Simulation summary

* Hg4TeSeS2 (I-42m): r2SCAN+rVV10 slope of ω(P) for the highest-energy phonon 8.4 cm-1/GPa, Grüneisen parameter of the highest-frequency mode 1.80, lowest mode Grüneisen parameter γ$_{i}$, excluding modes below 50 cm-1 1.2, bulk modulus (K) 54 GPa
* Al$_{2}$WN$_{4}$ (I$\bar{4}$2d): r2SCAN, at 300 K with vibrations phonon-corrected volume V at 300 K from the r2SCAN meta-GGA 11.97 Å3/atom
* Y$_{2}$RhSn$_{2}$ (C2/m): r²SCAN C46 2.5 GPa
* Ta$_{5}$Ni$_{4}$As$_{4}$ (I4/m): r²SCAN mean Bader basin volume V$_{Bader}$ of Ta 14.8 Å³, mean Bader basin volume V$_{Bader}$ of Ni 11.5 Å³, mean Bader basin volume V$_{Bader}$ of As 16.6 Å³
* LiTi$_{4}$N$_{5}$ (I4/m): GGA-PBEsol net spin moment 0.00 μ_B/atom
* Ho2Cu2O5 (Pna21): r²SCAN volume 12.9 Å3/atom [experiment: volume 13.10 Å³/atom (diffraction)]
* CaCrZr2N4 (Cmcm): r²SCAN DOS at the Fermi level 0.29 per eV per atom
* orthorhombic CaZrO$_{3}$ (100)/cubic Mo (110): r2SCAN+rVV10 (remark: this method missed its lab check) static dielectric constant ε$_{⊥}$ of the film perpendicular to its plane 27.9
* BaFe$_{2}$O$_{4}$ (Cmc2$_{1}$): r2SCAN+U compression modulus 73 GPa
* Ag$_{2}$GaS$_{3}$ (Imm2): r²SCAN worst-axis ρ$_{0λ}$ 51.8 ×10⁻¹⁶ Ω m²
* Gd4GeO8 (Pnma), (110) surface, ending in Gd over O, O, O, 2 O, Gd, GdO, Ge, GdO, O, O, GdO, Ge, GdO, Gd, 2 O, O, O, O, Gd, Gd, O, O, O, 2 O and Gd: r²SCAN computed band gap energy at the crystal face 1.90 eV
* a-SiPO$_{x}$ (Si:P = 72:28): r2SCAN+rVV10 (remark: a learned potential made the glass) specific mass 2.35 g/cm3
* Cs$_{4}$RuO$_{4}$ (I4/m), (100)-oriented surface, film 12.8 angstroms in thickness: r²SCAN (remark: not the ground state) surface ionization potential 1.58 eV
* Ta$_{4}$MoFe (P4/mmm): r2SCAN + spin-orbit coupling m$_{orb}$(Fe) for M ∥ c 0.062 μ_B, Fe orbital moment for magnetization along the a axis 0.055 μ_B
* GaAs (110)/Ru$_{2}$Si interface: r2SCAN with HSE06 band edges (remark: this method failed a lab check: a barrier's change between two contacts on one III–V crystal; this method failed a lab check: a barrier's change between two nitrides or other such compounds on Si or Ge) Schottky barrier to the conduction band 0.542 eV, Schottky barrier to the valence band 0.683 eV
* Na$_{2}$Pd(NO$_{3}$)$_{4}$ (P2$_{1}$/c), (001)-oriented surface, terminated by a half-occupied layer of O over O, N, O, a half-occupied layer of O and Na, from the bulk band edges: r²SCAN surface ionization potential 7.41 eV
* Cs$_{8}$Cr$_{3}$TeO$_{16}$ (Pm): r2SCAN+U compression modulus 24 GPa
* Sc$_{8}$Ge$_{3}$AsTe$_{4}$ (R$\bar{3}$m): r²SCAN reflectivity for light of wavelength 450 nm 39 %, reflectivity for light of wavelength 550 nm 38 %, reflectivity for light of wavelength 633 nm 45 %, reflectivity for light of wavelength 650 nm 45 %
* AuBS$_{2}$ (C2/c): r2SCAN + spin-orbit coupling undoped electrical conductivity over relaxation time along the best-conducting direction at 900 K 0.0013 ×10¹⁸ per Ω m s, undoped electrical conductivity over relaxation time along the second principal axis at 900 K 0.00080 ×10¹⁸ per Ω m s, electrical conductivity divided by relaxation time (undoped, third-best conducting axis, 900 K) 0.00041 ×10¹⁸ per Ω m s
* CaPtAl (Pbcm), (010)-oriented surface, film 3.8 angstroms in thickness: HSE06 (remark: doubtful: it includes the strain energy of another functional's geometry) specific surface energy 1.32 J/m^2
* Ba$_{2}$ZnBiSb (Cmc2$_{1}$): r2SCAN+rVV10 hole effective mass along the a axis 0.14 m_0, hole effective mass along the b axis 0.51 m_0, effective hole mass along the crystallographic c axis 0.84 m_0
* TiNbGaC (P$\bar{6}$m2): r²SCAN (remark: metallic, and in good metals electrons carry most of the heat) κ$_{e}$ (Wiedemann–Franz, 300 K) 24 W m⁻¹ K⁻¹, B/G ratio 1.50, longitudinal sound velocity 7.04 km/s, speed of sound (transverse waves) 4.18 km/s, average elastic wave velocity v$_{m}$ 4.63 km/s, Debye temperature (Θ$_{D}$) 572 K, minimum lattice thermal conductivity κ$_{min}$ 1.5 W m⁻¹ K⁻¹
* CaRu6P4 (P-6m2), neutral P vacancy (6-fold site), 33-atom cell: HSE06 DOS within ~0.4 eV of E$_{F}$ 0.408 states/eV per atom
* TiNi$_{5}$Zn$_{2}$ (I4/mmm): r²SCAN ε$_{2}$ at 0.5 eV excluding the intraband (Drude) term 60, ε$_{2}$ at 0.75 eV excluding the intraband (Drude) term 40, ε$_{2}$ at 1 eV excluding the intraband (Drude) term 35, ε$_{2}$ at 1.25 eV excluding the intraband (Drude) term 40, ε$_{2}$ at 1.5 eV excluding the intraband (Drude) term 37, ε$_{2}$ at 2 eV excluding the intraband (Drude) term 34